At the HSE06 level, barium digermanate (Cmce, #64) (temperature: 300) shows a lattice thermal conductivity along c at 300 K by the Boltzmann equation in HSE06 of 2.04 W/(m K).
According to HSE06, PbTi₃O₇ (P2₁/m, #11) (temperature: 300) has a lattice thermal conductivity along c at 300 K by the Boltzmann equation in HSE06 of 1.67 W/(m K).
At the HSE06 level, cubic lanthana (temperature: 300) shows a lattice thermal conductivity along c at 300 K by the Boltzmann equation in HSE06 of 6.43 W/(m K).
At the HSE06 level, AgMg₂InS₄ (Pmn2₁, #31) (temperature: 300) shows a lattice thermal conductivity along c at 300 K by the Boltzmann equation in HSE06 of 2.87 W/(m K).
At the HSE06 level, ordered Ga₀.₅Al₀.₅F₃ (R3̄, #148) (temperature: 300) shows a lattice thermal conductivity along c at 300 K by the Boltzmann equation in HSE06 of 10.09 W/(m K).
Experiment gives BaCO3 (Pnma) a thermal conductivity of 2.3 W/(m K) (polycrystal, 99% dense, 308 K, steady state). According to HSE06, witherite (barium carbonate) (temperature: 300) has a lattice thermal conductivity along c at 300 K by the Boltzmann equation in HSE06 of 2.10 W/(m K).